We ran r²SCAN+U on Ba2CoO4 (space group Cmcm) and found that its largest sphere-integrated spin magnetic moment is 2.92 μ_B. As measured, Ba2CoO4 (monoclinic, P21/c) has an ordered moment of 2.69 μB (single crystal, for Co, 5 K, single-crystal neutron diffraction).
When LaGa2Br5 (space group C2/c) is calculated with r²SCAN+rVV10, the minimum Ga–Br interatomic distance is 2.86 angstrom and the minimum La–Br interatomic distance is 2.92 angstrom.
When NaTl2SbCl6 (space group P21/c) is calculated with r²SCAN+rVV10, the hull distance is 18 meV per atom, the atomization energy per atom is 3.01 eV/atom, the theoretical density is 4.53 g/cm³ and the ΔEf with SOC is -1.314 eV/atom.
We ran r²SCAN on EuCuSn2 (space group Cmcm) and found that its calculated band gap is 0.00 eV.